First-principles data

- C₁₄H₄S₁₂ (space group P1̄, No. 2), at 2 gigapascals: HISS calculated minimum direct energy gap 2.115 eV
- La₄Ti₃O₁₂ (space group R3̄, No. 148): evGW@r2SCAN calculated minimum direct energy gap 5.636 eV; vs lab value: band gap 3.95 eV (powder, diffuse reflectance onset)
- MgZn₃S₃Te (space group P3m1, No. 156), [0001]–[11̄00] shear strain: +2.25%: HSE06 calculated minimum direct energy gap 1.322 eV
- ZnC₄H₄SeS₃ (space group P1, No. 1), at 2 gigapascals: PBE0-1/3 calculated minimum direct energy gap 4.217 eV
- Mg4Nb2O9 (space group P321), P321 order with 8% unlike pairs: HSE06 calculated minimum direct energy gap 3.583 eV, energy relative to the P3̄c1 ordering 136.3 meV/atom
- K₂PtSb₂ (space group Cmcm, No. 63): B1WC calculated minimum direct energy gap 1.447 eV
- Al2B3N5 (space group I-4m2): HSE06 calculated minimum direct energy gap 4.656 eV
- Cs₂NbO₃F (space group I4mm, No. 107): HSE06 calculated minimum direct energy gap 3.825 eV, mh* (harmonic average over directions) 1.584 m_0
- Mo₂SSe₂Te (space group P3m1, No. 156), (0001) biaxial strain, ε = +2%: LDA+SOC calculated minimum direct energy gap 0.391 eV
- K₂GeI₄ (space group I4/mmm, No. 139): GW (G0W0@HSE06) calculated minimum direct energy gap 1.627 eV
- NaGe₂H₃O₅ (space group P1, No. 1): DD-RSH-CAM calculated minimum direct energy gap 5.968 eV
- WS₃ (space group Pbcn, No. 60), at 0.5 gigapascals: DD-r2SCANH calculated minimum direct energy gap 1.287 eV
- LiSr₄B₃N₆ (space group Im3̄m, No. 229): SOGGA11-X calculated minimum direct energy gap 6.008 eV
- CaSn₂S₃ (space group P3̄m1, No. 164): MS0 calculated minimum direct energy gap 0.724 eV
- CdHg₂ZnTeS₃ (space group Amm2, No. 38), [010]–[001] shear strain: +6.75%: HSE06 calculated minimum direct energy gap 0.859 eV, strain energy Es 11.22 meV/atom, shear stress 2.003 GPa
- Fr2CuAgTiS4 (space group C222), +2% uniaxial strain along [010]: r2SCAN calculated minimum direct energy gap 2.197 eV
- CuC₂NH₂Br (space group P1̄, No. 2), (010) biaxial strain, ε = +2.4%: HSE06+D3(BJ) calculated minimum direct energy gap 2.467 eV
- Rh2O3(II)-type In₂O₃, (001) biaxial strain, ε = +3%: optB86b-vdW calculated minimum direct energy gap 0.775 eV; vs lab value: unstrained In2O3 (bixbyite, Ia-3): band gap 2.9 eV
- KICl₂ (space group P6₃/mmc, No. 194): DD-RSH-CAM calculated minimum direct energy gap 5.411 eV
- trigonal silver fulminate (AgNCO) (space group R-3): HLE16 calculated minimum direct energy gap 4.131 eV
- pyrochlore Lu2Hf2O7 (space group Fd-3m): DD-RSH-CAM calculated minimum direct energy gap 5.613 eV
- Mg₂Zn₃S₄Te (space group R3m, No. 160): HSE06 calculated minimum direct energy gap 1.142 eV
- H-type La₂Si₂O₇ (space group P1̄, No. 2): DD-RSH-CAM calculated minimum direct energy gap 8.614 eV
- W₃Se₅Te (space group Cm, No. 8): HSE06+D3(BJ) calculated minimum direct energy gap 1.962 eV
- FrRb₂Ag₃As₂ (space group R3̄m, No. 166), at the lattice parameters of FrRb₂Ag₃Sb₂: B1WC calculated minimum direct energy gap 2.200 eV
- MgZn₂S₃ (space group I4̄m2, No. 119), [001]–[110] shear strain: +2.25%: HSE06 calculated minimum direct energy gap 3.616 eV
- Ba2SiO4 (space group P21/m), -3.6% biaxial strain in the (100) plane, other dimensions held: r2SCAN calculated minimum direct energy gap 5.612 eV
- 3R beta-CuCNS (space group R3m, No. 160): DD-r2SCANH calculated minimum direct energy gap 4.342 eV; vs lab value: CuCNS (rhombohedral beta-CuCNS, R3m): smallest direct gap 3.84 eV (film, UV-vis absorption)
- GaAlS3 (space group Cmc21), -1.5% biaxial strain in the (010) plane: rev-vdW-DF2 calculated minimum direct energy gap 2.665 eV
- Cd₄SnSSe₄ (space group R3m, No. 160), at the lattice parameters of Pb₄SnSSe₄: HSE06 calculated minimum direct energy gap 1.102 eV
- ordered CaS₀.₈Se₀.₂ (space group C2/m, No. 12): LDA calculated minimum direct energy gap 2.631 eV
- PbZn₄Te₅ (space group Imm2, No. 44), at the lattice parameters of HgZn₄Te₅: HISS calculated minimum direct energy gap 2.185 eV